First-principles data

crystal & symmetry & case & theory & remark & result & experiment \\
\hline
GaAl$_{3}$N$_{4}$ & Pm, #6 & substitutional silicon impurity at the nitrogen site & r²SCAN, against HSE06's band edges & - & defect emission peak energy 1.47 eV; classical capture barrier 0.90 eV & - \\
Cd3Zn3Te5Se & Cm & - & rVV10 & - & conduction-band effective mass 0.37 m0 & - \\
LuNiSb (110) (F-43m) with a Li$_{2}$Te (110) (Fm-3m) overlayer & - & - & r²SCAN+rVV10 with HSE06 band edges & - & hole barrier from Li$_{2}$Te into LuNiSb -2.29 eV; electron barrier from LuNiSb into Li$_{2}$Te 0.286 eV & - \\
AgAl3As2Se2 & P-4m2 & - & full matrix elements in PBEsol, on HSE06's bands & - & mobility of electrons from a full-matrix-element calculation 900 cm2/V·s; full-matrix-element hole mobility 54 cm2/V·s & - \\
Mg$_{2}$AsN$_{3}$ & Cmc2$_{1}$, #36 & substitutional vanadium impurity at the magnesium site, chemical potentials set by the host's decomposition products & r²SCAN with HSE06 band edges & - & formation energy with the Fermi level at midgap 2.56 eV & - \\
YAg$_{3}$Sc$_{2}$S$_{6}$ & C2/m, #12 & - & r²SCAN & - & average QTAIM charge of Ag 0.45 e; average QTAIM charge of Y 2.01 e; average QTAIM charge of Sc 1.89 e; average QTAIM charge of S -1.19 e & - \\
OsBiSe & P21/c & (010) surface, 16.0 Å film & rev-vdW-DF2 & - & surface IP 4.62 eV & - \\
Sr$_{6}$In$_{2}$N & Fm-3m, #225 & - & r²SCAN & - & bulk modulus B$_{0}$ 26 GPa & - \\
Y3ZrN4 & Cmmm & - & r²SCAN with the coupling to phonons & - & Sommerfeld constant from r2SCAN with any spin-orbit coupling correction included 3.82 mJ/(mol K²) & - \\
Ca$_{4}$As$_{2}$O (001) (I4/mmm) covered by BaSnO$_{3}$ (100) (Pm-3m) & - & - & r²SCAN+rVV10 & - & W$_{sep}$ 1.72 J/m^2; minimum atom–atom distance between film and substrate 2.34 Å; interface dipole -0.108 eV & - \\
Nd$_{2}$RhSi$_{3}$ & P6/mmm, #191 & - & r²SCAN & - & average on-site force constant of Nd 105 N/m; average on-site force constant of Rh 147 N/m; average on-site force constant of Si 152 N/m & - \\
Lu–Si (111) interface & - & - & r²SCAN with HSE06 band edges & - & Schottky barrier Φ$_{n}$ 0.31 eV; Schottky barrier Φ$_{p}$ 0.81 eV & - \\
cubic boron phosphide & - & - & r²SCAN+rVV10 & - & computed smallest direct gap 3.59 eV & BP (F-43m): smallest direct gap 4.25 eV (film, photo- and electroreflectance) \\
HfTi$_{3}$N$_{2}$ & P-3m1, #164 & - & r²SCAN & - & D(E$_{F}$) with spin-orbit interaction 0.90 per eV per atom; cohesive energy including spin-orbit coupling 6.32 eV/atom & - \\
Ba4SrFeSb2O12 & I4/mmm & - & r²SCAN+U & - & D$_{calc}$ 6.25 g cm⁻³ & - \\
AgCoS$_{2}$ & R-3m, #166 & - & r²SCAN & - & α$_{e}$ 0.039; binding energy of the electron polaron 0.72 meV; electron-polaron mass m$_{pol}$ 0.43 m0; Fröhlich polaron coupling constant for holes 0.092; binding energy of the hole polaron 1.6 meV; m$_{pol}$ (holes) 2.1 m0 & - \\
Rh2SbAs & Pmc21 & - & r²SCAN & - & D(E$_{F}$) with spin-orbit interaction 0.40 per eV per atom & - \\
SrLaGa$_{4}$(10-10) surface & P6/mmm, #191 & top layer half a layer of SrLa, then 2 Ga & r²SCAN & - & isotropic surface stress f (tensile positive) -0.1 N/m & - \\
barium chromate(V) (Ba$_{3}$Cr$_{2}$O$_{8}$) & R-3m, #166 & - & PBE0 & - & m$_{spin}$(Cr) 0.75 μ_B & - \\
MgCdZnS$_{3}$ & Cm, #8 & - & PET-OMAD-S (machine-learned potential) & - & shear modulus (VRH average) 20.91 GPa; Hill-averaged Young's modulus 56.47 GPa; Poisson's ratio (Voigt–Reuss–Hill average) 0.351; longitudinal acoustic velocity (polycrystalline average) 4.926 km s⁻¹; transverse elastic wave velocity in the polycrystal 2.363 km s⁻¹; elastic-constant Debye temperature T$_{D}$ 282.1 K & - \\
Sr3Si4 & Immm & - & r²SCAN & - & absorptive part of the interband relative permittivity at 3 eV 12; absorptive part of the interband relative permittivity at 5 eV 8.1 & - \\
KYTe$_{2}$ & P-3m1, #164 & - & PET-OMat-S (machine-learned potential) & without LO-TO splitting & highest-frequency Γ mode without LO–TO splitting 182 cm-1 & - \\
zircon-type scandium vanadate & - & - & r²SCAN & - & volume per atom 11.8 Å^3/atom & volume 11.79 Å³/atom (296 K, diffraction) \\
RbMgSb & P4/nmm, #129 & - & GGA-PBEsol & - & orientationally averaged effective hole mass (harmonic average) 0.478 m0; shear modulus (VRH average) 13.92 GPa; Hill-averaged Young's modulus 34.59 GPa; elastic stiffness coefficient c$_{11}$ 52.37 GPa; elastic stiffness coefficient c$_{12}$ 7.74 GPa & - \\